* Cr2FeIr3 [Cmmm]: r2SCAN meta-GGA energy above hull 0.0 meV/atom, cohesive energy 5.76 eV/atom, states at Fermi level 0.64 per eV per atom, unenhanced Sommerfeld coefficient 9.00 mJ/(mol K²), density 15.19 g/cm³, formation energy with spin-orbit coupling -0.253 eV/atom
* Cs2Cu3AcF12 [R-3m]: r2SCAN meta-GGA energy above hull 28 meV/atom, cohesive energy 4.22 eV/atom, states at Fermi level 0.04 per eV per atom, unenhanced Sommerfeld coefficient 1.6 mJ/(mol K²), density 5.29 g/cm³, formation energy with spin-orbit coupling -2.711 eV/atom
* La3Mg3PtIn2 [P-62m]: r2SCAN meta-GGA energy above hull 36 meV/atom, cohesive energy 3.69 eV/atom, states at Fermi level 0.97 per eV per atom, unenhanced Sommerfeld coefficient 20.52 mJ/(mol K²), density 6.23 g/cm³, formation energy with spin-orbit coupling -0.643 eV/atom
* Pd5Pt2Zn [Pbam]: r2SCAN meta-GGA energy above hull 6 meV/atom, cohesive energy 4.37 eV/atom, states at Fermi level 1.21 per eV per atom, unenhanced Sommerfeld coefficient 22.80 mJ/(mol K²), density 13.86 g/cm³, formation energy with spin-orbit coupling -0.199 eV/atom
* Sc5TiRu6 [Cmmm]: r2SCAN meta-GGA energy above hull 7 meV/atom, cohesive energy 5.82 eV/atom, states at Fermi level 0.71 per eV per atom, unenhanced Sommerfeld coefficient 20.2 mJ/(mol K²), density 7.64 g/cm³
* ScCu4Ga [F-43m]: r2SCAN meta-GGA energy above hull 0.0 meV/atom, cohesive energy 4.02 eV/atom, states at Fermi level 0.05 per eV per atom, unenhanced Sommerfeld coefficient 0.78 mJ/(mol K²), density 7.52 g/cm³
* Nb6Cu7 [R-3m]: r2SCAN meta-GGA energy above hull 36 meV/atom, cohesive energy 5.05 eV/atom, states at Fermi level 0.73 per eV per atom, unenhanced Sommerfeld coefficient 22.4 mJ/(mol K²), density 8.87 g/cm³
* HfPdAuGa [F-43m]: r2SCAN meta-GGA energy above hull 116 meV/atom, cohesive energy 4.75 eV/atom, states at Fermi level 0.37 per eV per atom, unenhanced Sommerfeld coefficient 3.48 mJ/(mol K²), density 13.48 g/cm³, formation energy with spin-orbit coupling -0.582 eV/atom
* Sr2Pd3Sn4Bi [P-4m2]: r2SCAN meta-GGA energy above hull 112 meV/atom, cohesive energy 3.71 eV/atom, states at Fermi level 0.37 per eV per atom, unenhanced Sommerfeld coefficient 8.8 mJ/(mol K²), density 7.76 g/cm³, formation energy with spin-orbit coupling -0.570 eV/atom
* Hf2Ni2Be15 [R-3m]: r2SCAN meta-GGA energy above hull 15 meV/atom, cohesive energy 4.46 eV/atom, states at Fermi level 0.28 per eV per atom, unenhanced Sommerfeld coefficient 12.5 mJ/(mol K²), density 5.61 g/cm³, formation energy with spin-orbit coupling -0.298 eV/atom
* Ba2PdZn4Ga3 [P-4m2]: r2SCAN meta-GGA energy above hull 63 meV/atom, cohesive energy 2.66 eV/atom, states at Fermi level 0.45 per eV per atom, unenhanced Sommerfeld coefficient 10.5 mJ/(mol K²), density 6.52 g/cm³
* lanthanum aluminum germanide (LaAlGe) [I41md]: r2SCAN meta-GGA energy above hull 0.0 meV/atom, cohesive energy 4.60 eV/atom, states at Fermi level 0.12 per eV per atom, unenhanced Sommerfeld coefficient 0.84 mJ/(mol K²), density 5.60 g/cm³ [experimental value: Sommerfeld coefficient 0.93 mJ/(mol K²) (below 10 K, from the heat capacity, on a single crystal)]
* Y2MgCu2 [C2/c]: r2SCAN meta-GGA energy above hull 50 meV/atom, cohesive energy 3.73 eV/atom, states at Fermi level 0.73 per eV per atom, unenhanced Sommerfeld coefficient 8.60 mJ/(mol K²), density 5.09 g/cm³
* Sc3Co7Ni2 [R-3m]: r2SCAN meta-GGA energy above hull 38 meV/atom, cohesive energy 4.77 eV/atom, states at Fermi level 0.91 per eV per atom, unenhanced Sommerfeld coefficient 25.7 mJ/(mol K²), density 6.99 g/cm³
* Sc4HfN5 [Immm]: r2SCAN meta-GGA energy above hull 6 meV/atom, cohesive energy 6.83 eV/atom, states at Fermi level 0.13 per eV per atom, unenhanced Sommerfeld coefficient 3.2 mJ/(mol K²), density 6.25 g/cm³, formation energy with spin-orbit coupling -2.184 eV/atom
* FeNbMo2Se8 [Pmm2]: r²SCAN+rVV10 energy above hull 46 meV/atom, cohesive energy 4.44 eV/atom, states at Fermi level 0.14 per eV per atom, unenhanced Sommerfeld coefficient 4.0 mJ/(mol K²), density 6.49 g/cm³